{"compound": "C8H14CuN4O6", "space_group": "P21", "method": "r2SCAN+rVV10", "volume [Å³/atom]": 8}
{"compound": "LiFeCl4", "space_group": "Cmmm", "method": "PBEsol", "remark": "doubtful: it relaxed to a cell whose proportions differ from the given one's by over 8%", "volume [Å³/atom]": 20}
{"compound": "BiGaO2S", "space_group": "P4mm", "method": "r²SCAN", "volume [Å³/atom]": 16}
{"compound": "Ba2NiGa7", "space_group": "P-4m2", "method": "r²SCAN", "volume [Å³/atom]": 22}
{"compound": "WGe", "space_group": "P4/nmm", "method": "rVV10", "volume [Å³/atom]": 16}
{"compound": "La8Ir4Pd", "space_group": "C2/m", "method": "r²SCAN", "volume [Å³/atom]": 31}
{"compound": "PoSe2", "space_group": "C2/m", "method": "HSE06+D3", "volume [Å³/atom]": 27}
{"compound": "chalcopyrite copper aluminum diselenide", "system": "uniaxial strain ε = +1.5% along [110]", "method": "LDA", "volume [Å³/atom]": 21, "measured": "unstrained CuAlSe2 (I-42d): volume 21.54 Å³/atom (diffraction)"}
{"compound": "Co2Ni4Pt3", "space_group": "C2/m", "method": "r²SCAN", "volume [Å³/atom]": 12}
{"compound": "BaPtSeO6", "space_group": "P312", "method": "MS1", "volume [Å³/atom]": 15}
{"compound": "CClN", "space_group": "I4mm", "system": "under an applied pressure of 1.5 GPa", "method": "rVV10", "volume [Å³/atom]": 20, "measured": "CClN (Pmmn) at ambient pressure: volume 21.63 Å³/atom (diffraction)"}
{"compound": "Li2PdP4O12", "space_group": "P-1", "method": "r²SCAN", "volume [Å³/atom]": 12}